How well do first-principles methods describe zinc-blende InSb (F-43m)?

Volume
- expt.: 33.98 Å³/atom (diffraction)
- calculated, r2SCAN meta-GGA: 35.24 Å³/atom
- calculated, PET-MAD (a learned potential that was trained on r²SCAN), at its own relaxed structure and not DFT's: 34.97 Å³/atom
- calculated, vdW-DF-cx: 34.88 Å³/atom
- calculated, RPBE: 37.88 Å³/atom
- calculated, DFT (PBE): 36.53 Å³/atom
- calculated, PBE0: 34.93 Å³/atom
- calculated, SevenNet-l3i5 (machine-learned potential): 36.68 Å³/atom
- calculated, PET-OMat-S (machine-learned potential): 36.49 Å³/atom
- calculated, DFT (PBEsol): 34.65 Å³/atom
- calculated, vdW-DF3-opt1: 34.89 Å³/atom
- calculated, BEEF-vdW: 37.44 Å³/atom
- calculated, HSE06 hybrid DFT: 35.07 Å³/atom
- calculated, r²SCANh: 34.85 Å³/atom
- calculated, PBE+D3: 35.96 Å³/atom

Entropy at 300 K
- expt.: 86.2 J/(mol K) (standard entropy, 298.15 K)
- expt.: 20.95 cal/(mol K) (standard entropy, 298 K)
- calculated, DFT (PBEsol): 88.82 J/(K mol InSb)
- calculated, r2SCAN meta-GGA: 87.24 J/(K mol InSb)
- calculated, PET-OMAD-S (machine-learned potential): 87.62 J/(K mol InSb)

Heat capacity at 300 K
- expt.: 11.82 cal/(mol K) (heat capacity, 298 K)
- calculated, PET-OMAD-S (machine-learned potential): 48.34 J/(K mol InSb)
- calculated, r2SCAN meta-GGA: 48.52 J/(K mol InSb)
- calculated, DFT (PBEsol): 48.5 J/(K mol InSb)
- calculated, r²SCAN+rVV10: 48.4 J/(K mol InSb)

Melting point
- expt.: 525 °C, or 798 K (approximate value)
- expt.: 525.2 °C, or 798.4 K
- expt.: 797 K (handbook value)
- calculated, r2SCAN meta-GGA: 946.2 K

Transverse speed of sound
- expt.: 1.91 km/s (293 K)
- calculated, DFT (PBE): 1.897 km/s
- calculated, PET-OMat-S+D3(BJ) (machine-learned potential): 1.486 km/s
- calculated, BEEF-vdW: 1.87 km/s
- calculated, DFT-LDA: 1.95 km/s
- calculated, PET-MAD-S 1.6 (machine-learned potential): 1.951 km/s
- calculated, LAK: 2.06 km/s
- calculated, AM05: 1.95 km/s
- calculated, r2SCAN meta-GGA: 2.003 km/s
- calculated, revPBE: 1.91 km/s
- calculated, PET-OMat-S (machine-learned potential): 1.745 km/s
- calculated, DFT (PBEsol): 1.902 km/s
- calculated, r²SCAN+D4: 2 km/s
- calculated, PET-MAD-S 1.6+D3(BJ) (machine-learned potential): 1.927 km/s
- calculated, vdW-DF3-opt2: 1.87 km/s

LO phonon
- expt.: 191 cm⁻¹ (zincblende)
- expt.: 200 cm⁻¹ (cubic)
- expt.: 23.9 meV, or 193 cm⁻¹ (polycrystal, 300 K, infrared reflectivity)
- calculated, HSE06 hybrid DFT: 189 cm⁻¹
- calculated, HSEsol: 194 cm⁻¹
- calculated, HSE06+D3: 200 cm⁻¹

Highest zone-center phonon (calculated without LO-TO splitting)
- expt.: 180 cm⁻¹ (zinc blende, Raman spectroscopy)
- expt.: 179.5 cm⁻¹ (300 K, THz-TDS and far-FTIR reflectivity)
- expt.: 179.6 cm⁻¹ (zincblende, 300 K, polarized micro-Raman)
- expt.: 184.8 cm⁻¹
- calculated, B3LYP: 166 cm⁻¹
- calculated, r²SCAN+rVV10: 177.6 cm⁻¹
- calculated, PW91: 164.5 cm⁻¹
- calculated, DFT-LDA: 179.8 cm⁻¹
- calculated, HSE06 hybrid DFT: 177 cm⁻¹
- calculated, rVV10: 164 cm⁻¹
- calculated, PBE0: 179 cm⁻¹
- calculated, PET-OMAD, harmonic, on a structure that the potential relaxed and DFT didn't: 175 cm⁻¹
- calculated, PET-OMat, harmonic, on a structure that the potential relaxed and DFT didn't: 161 cm⁻¹
- calculated, PBE+SOC: 164.1 cm⁻¹
- calculated, DFT (PBEsol): 173.1 cm⁻¹
- calculated, DFT (PBE): 164.7 cm⁻¹
- calculated, r2SCAN meta-GGA: 174 cm⁻¹
- calculated, PBE+D4: 175.3 cm⁻¹

C12
- expt.: 36.7 GPa (zincblende, 298 K)
- expt.: 36.45 GPa (zincblende)
- expt.: 36.5 GPa (single crystal, 298 K, adiabatic)
- calculated, r²SCAN+D3(BJ): 35.07 GPa
- calculated, MACE-MPA-0+D3(BJ) (machine-learned potential): 39.05 GPa
- calculated, DFT (PBEsol): 33.66 GPa
- calculated, rVV10: 29.2 GPa
- calculated, PET-OMAD-S (machine-learned potential): 38.18 GPa
- calculated, rev-vdW-DF2: 29.09 GPa
- calculated, BEEF-vdW: 25.4 GPa
- calculated, DFT (PBE): 28.18 GPa
- calculated, r2SCAN meta-GGA: 32.88 GPa
- calculated, SCAN: 33.7 GPa
- calculated, PBE0: 34.2 GPa
- calculated, DFT-LDA: 36.55 GPa
- calculated, HSE06 hybrid DFT: 33.1 GPa
- calculated, vdW-DF2: 19.86 GPa

Lattice constant a
- expt.: 6.48 Å (cubic)
- expt.: 6.47 Å (zinc blende, principal phase of zone-levelled In-Sb-Te ingot, X-ray diffraction)
- expt.: 6.479 Å (cubic)
- expt.: 6.479 Å (298 K)
- calculated, revPBE+D3: 6.52 Å
- calculated, DFT (PBEsol): 6.521 Å
- calculated, DFT (PBE): 6.636 Å
- calculated, optB86b-vdW: 6.57 Å
- calculated, vdW-DF-cx: 6.535 Å
- calculated, rev-vdW-DF2: 6.586 Å
- calculated, DFT-LDA: 6.459 Å
- calculated, r²SCANh: 6.533 Å
- calculated, r²SCAN+D4: 6.532 Å
- calculated, r2SCAN meta-GGA: 6.558 Å
- calculated, HSE06+D3: 6.446 Å
- calculated, HSE06 hybrid DFT: 6.547 Å
- calculated, PBE0: 6.538 Å
- calculated, revPBE: 6.694 Å

Electron mass
- expt.: 0.0136 m_e (direct gap minimum)
- calculated, r²SCAN+rVV10: 0.015 m_e